DFT results

With r²SCAN, we obtain for BrF$_4$K [I4/mcm] a formation energy of -1.74 eV per atom. In experiments on BrF4K (I4/mcm), the formation enthalpy is -1.671 eV/atom (quoted from Shagalov's 2010 dissertation). With optB86b-vdW, we obtain for BeCdSSe [P3m1] a formation energy of -0.65 eV per atom. Calculations on Au$_2$BrCs$_3$ [P4/mmm] with r²SCAN+rVV10 yield a density of 6.43 g/cm³, an energy above competing phases of 5 meV/atom and a cohesive energy of 2.80 eV/atom. With PBE+D4, we obtain for CdHgS$_2$ [P3m1] (constrained to the HgZnS$_2$ lattice) a computed band gap of 0.42 eV.